| Formula | Symmetry | System | expt. | Functional | Unit cell dimension a [angstrom] | Length of lattice vector c [angstrom] | Mass density [g cm⁻³] | Average nearest-neighbor distance [angstrom] | Minimum distance from S to its nearest neighbors [angstrom] | Maximum first-shell S–neighbour separation r_max [angstrom] |
|---|---|---|---|---|---|---|---|---|---|---|
| GaInS3 | P6_1, #169 | under 4.5 GPa | GaInS3 (P61) at ambient pressure: a = 6.631, c = 17.929 Å (single crystal, 100 K, single-crystal X-ray diffraction) | hybrid DFT (HSE06) | 6.533 | 17.50 | 4.325 | 2.283 | 2.233 | 2.685 |